Calculations on triclinic Zr15N16 [P-1] with DFT-r2SCAN (remark: metallic, and in good metals electrons carry most of the heat) yield a bulk over shear modulus of 1.58, a longitudinal sound speed of 8.12 km/s, a transverse sound speed of 4.75 km/s, a mean sound speed of 5.27 km/s, a Debye temperature of 679 K and a minimum lattice thermal conductivity of 1.8 W/(m K). With DFT-r2SCAN, we obtain for Ca5PuN4 [C2/m] a hole mass (along b) of 0.80 m_e, a hole mass (at 15° from the normal to the ab plane) of 2.5 m_e and a hole mass (at 15° from a) of 3.8 m_e. With DFT-PBEsol, we obtain for Ir3In2Al [P4/mmm] (+3.6% biaxial strain in the (001) plane) a density of states within about 0.2 eV of the Fermi level of 0.339 states/eV per atom, an energy relative to the unstrained cell of 28.66 meV/atom and a mean in-plane stress, positive in tension of 6.962 GPa. With DFT-r2SCAN, we obtain for tetragonal BeZnSi2P4 [I-4] a lowest optical phonon at the zone centre (negative if imaginary) of 142.2 cm⁻¹, a mean lattice thermal conductivity at 300 K of 39.71 W/(m K), a lattice thermal conductivity across the c axis at 300 K of 40.15 W/(m K), a lattice thermal conductivity along the c axis at 300 K of 38.84 W/(m K) and a mean lattice thermal conductivity at 300 K with a single isotope of each element of 42.64 W/(m K). With DFT-r2SCAN, we obtain for Mn3Co2 [R-3m] a volume of 12.3 Å³ per atom. With GW (G0W0@r²SCAN), we obtain for tetragonal zircon BiVO4 [I41/amd] a calculated least direct gap of 4.15 eV, a quasiparticle weight at valence top of 0.77, a quasiparticle weight at conduction bottom of 0.74, a calculated band gap with spin-orbit coupling of 3.95 eV and a calculated least direct gap with spin-orbit coupling of 3.95 eV. Calculations on wurtzite AlN [P63mc] with r²SCAN+D3 yield a volume of 10.3 Å³ per atom. Experimentally, it has a volume of 10.43 Å³/atom (diffraction). With r²SCAN+U+rVV10, we obtain for AgCu2PuCl8 [P-1] a net moment of 0.08 μB per atom. Calculations on monoclinic HoHP4O12 [P2_1/c] with r²SCAN shifted to the HSE06 gap (remark: 4f levels left out) yield an onset of direct absorption at 1 per μm of 8.40 eV, a calculated onset above band gap of 0.68 eV, an onset of direct absorption at 10 per μm of 9.08 eV, a direct absorption at 589 nm of 0.00 per μm and an efficiency of an ideal solar cell 0.5 μm thick by direct absorption of 0.0 %. Calculations on substitutional O on the N site in FeOCl-type titanium nitride bromide (chemical potentials set by the host's decomposition products) with r²SCAN+rVV10 with HSE06 band edges (remark: further charges may be stable) yield a formation energy with Fermi level in mid gap of -0.84 eV. Calculations on tetragonal Pd7InSb2As2 [I4/mmm] with DFT-r2SCAN yield a unscreened plasma energy of free electrons of 4.53 eV, a least unscreened plasma energy over polarisations of 2.21 eV, a lowest plasmon of 14.49 eV, a plasmonic quality −ε1/ε2 at 633 nm of 0.61, a sunlight absorbed by an opaque piece of 32 % and a daylight through a 10 nm film of 23 %. With DFT-HSE06, we obtain for MgZrF6 [Fm-3m] a calculated smallest direct gap of 9.166 eV. With DFT-HSE06, we obtain for C on O's site in ScO2 [C2/m] (site 4i at 0.4 0 0.55) a transition level above valence band (+2/+1) of 0.98 eV and a transition level below conduction band (+2/+1) of 4.34 eV. With DFT-r2SCAN, we obtain for trigonal MgCu2P2 [P-3m1] a colour CIELAB (L*) of 75, a colour CIELAB (a*) of -4, a colour CIELAB (b*) of 35 and a colour CIELAB (C*) of 35. With MACE-MPA-0 (machine-learned potential), we obtain for the L10 FeNi (110) surface [P4/mmm] (7.0 Å thick) a surface energy of 2.57 J/m². Calculations on a C15 MgCu2(110)/rhombohedral SrCN2(01-12) Schottky contact with r²SCAN+rVV10 with HSE06 band edges (remark: this method failed a lab check: a barrier's change between two metals on one substrate) yield an electron barrier of 1.61 eV and a hole barrier of 2.80 eV. Calculations on monoclinic La6SnP2Se3 [C2/m] with r²SCAN+rVV10 yield a reflectance (450 nm) of 30 %, a reflectance (550 nm) of 25 %, a reflectance (633 nm) of 23 % and a reflectance (650 nm) of 24 %. Calculations on hexagonal SrZrSi3O9 [P-6c2] with DFT-r2SCAN yield an elastic constant (C11) of 170 GPa, an elastic constant (C12) of 66.1 GPa, an elastic constant (C13) of 83.2 GPa, an elastic constant (C33) of 206 GPa and an elastic constant (C44) of 50.8 GPa. Calculations on Hf2OsH2 [I4/mmm] with DFT-r2SCAN yield a plasma frequency of 2.68 eV, a rms Fermi velocity of 5.31 ×10⁵ m/s, a resistivity times mean free path of 37.1 ×10⁻¹⁶ Ω m², a lowest plasma frequency of 2.66 eV, a highest plasma frequency of 2.74 eV and a resistivity times mean free path along best axis of 35.3 ×10⁻¹⁶ Ω m². Calculations on InAg3 [Pmmm] with DFT-HSE06 yield a calculated band gap of 0.00 eV. With rVV10, we obtain for HfTaMoS6 [R3] a net moment of 0.24 μB per atom. Calculations on Pr on Zn's site in MgZnSe2 [Pmn21] with DFT-HSE06 (remark: 4f levels left out) yield a transition level above valence band (+1/0) of 2.97 eV and a transition level below conduction band (+1/0) of 0.04 eV. Calculations on trigonal Ca(BrO3)2 [P-3] with DFT-r2SCAN yield a shear modulus of 17 GPa and a Young's modulus of 43 GPa. Calculations on orthorhombic CdHg3Te4 [Pmm2] with DFT-PBEsol yield a lowest optical phonon at the zone centre (negative if imaginary) of 20.28 cm⁻¹.